r2SCAN with independent particles and r2SCAN's gap, where absorption reaches 1 per μm run on NaAg₂HS₂ (space group P3m1) finished: photon energy at which the absorption coefficient reaches 1 μm⁻¹ = 0.73 eV
PET-OMAD-S (machine-learned potential) run on zinc-blende GaSb, under biaxial strain of +0.75% in the (110) plane finished: cell volume per atom = 28.8 Å^3/atom
rSCAN run on Sb₂S₃, 2D sheet finished: E_vac − E_VBM = 5.73 eV
r2SCAN meta-GGA run on SrCu₂Cd(CN)₆ (space group P1) finished: cell volume per atom = 20.6 Å^3/atom
r2SCAN+U run on CoI₆ (space group P4₂/n) finished: cell volume per atom = 58.7 Å^3/atom
r2SCAN+rVV10 run on CuSnNbS5 (space group P21/m) finished: electron density-of-states effective mass = 1.27 mₑ, lightest principal electron mass = 0.26 mₑ, vertical energy gap from the conduction band edge to the next band up = 0.10 eV, valence-band DOS effective mass = 2.71 mₑ, lowest hole effective mass in any crystal direction = 0.56 mₑ, effective hole mass m_h* along the direction of largest mass = 7.82 mₑ
r2SCAN+rVV10 run on Ag₃In₃Te₄I₄ (space group P4̄) finished: effective hole mass m_h* along the direction of largest mass = 1.82 mₑ, VB1–VB2 splitting at the VBM = 0.00 eV, minimum CB to CB+1 separation ΔE_min around the CBM = 0.72 eV, minimum splitting between the top two valence bands near the VBM = 0.00 eV
r2SCAN+rVV10 run on TiSnF₆ (space group R3̄) finished: formation energy = -3.20 eV per atom
GGA-PBEsol run on marcasite-type FeSe₂ finished: lowest zone-center optical phonon frequency (negative if imaginary) = 149.4 cm-1, lattice thermal conductivity at 300 K, averaged over x, y and z = 29.92 W m⁻¹ K⁻¹, average lattice thermal conductivity of the isotopically pure crystal at 300 K = 35.52 W m⁻¹ K⁻¹ [lab value: thermal conductivity = 7.96 W/(m K) (polycrystal, 99.7% dense, 300 K, less the electrons' part, laser flash)]
PBE+D3(BJ) run on Bi₂Te₂Se (space group R3̄m), 2D sheet, 3-layer finished: cleavage energy E_cl = 0.44 J/m²
r2SCAN meta-GGA run on NaBiTc₂O₆ (space group R3) finished: magnetic moment per atom = 0.00 μB per atom
r2SCAN+rVV10 run on CsBr₃ (space group Pnma) finished: cell volume per atom = 37.9 Å^3/atom
DFT-LDA run on ordered In₂S₁.₅Te₁.₅ (space group C2/m), under biaxial strain of +2% in the (100) plane finished: theoretical energy gap = 0.00 eV
r2SCAN meta-GGA run on NaRhP (space group P4/nmm), no spin finished: density = 4.96 g/cc, E_coh = 3.99 eV per atom, density of states at the Fermi energy = 0.66 per eV per atom
r2SCAN meta-GGA run on EuRhH₃ (space group Pm3̄m) finished: formation energy = -0.64 eV per atom
DFT-LDA run on LiInSb (space group F4̄3m) finished: cell volume per atom = 26.1 Å^3/atom